Lattice constant a, by material and method

α-V3S: calculated: r2SCAN 9.396 Å | expt.: 9.47 Å (α (high-temperature), tI32)
Rb3MnF7 (P4/mbm): calculated: PBE+U 8.216 Å | expt.: 8.05 Å (diffraction)
InGaO3 (P63/mmc): calculated: PBE 3.369 Å | expt.: 3.31 Å (database record of J. Inorg. Nucl. Chem. 30)
1T-MoS2: calculated: r2SCAN+D3(BJ) 3.215 Å; PBE+D3(BJ) 3.173 Å; rev-vdW-DF2 3.19 Å | expt.: 3.19 Å (single crystal, 293 K, single-crystal X-ray diffraction)
SrUO4 (R-3m): calculated: r2SCAN 3.921 Å; PBEsol 3.891 Å; HSE06 3.912 Å | expt.: 3.99 Å
sphalerite (ZnS): calculated: revPBE+D3 5.352 Å; optB86b-vdW 5.403 Å; PBEsol 5.357 Å; r2SCAN 5.387 Å; r2SCAN0 5.393 Å | expt.: 5.409 Å (sphalerite (zinc blende)); 5.41 Å (cubic (c-ZnS))
ErZn5 (P6/mmm): calculated: PBEsol 5.227 Å; PBE 5.344 Å | expt.: 5.388 Å (diffraction)
YNiSb (F-43m): calculated: PBEsol 6.272 Å; PBE 6.363 Å; PBE0 6.316 Å; r2SCAN 6.331 Å; HSE06 6.317 Å | expt.: 6.312 Å (diffraction)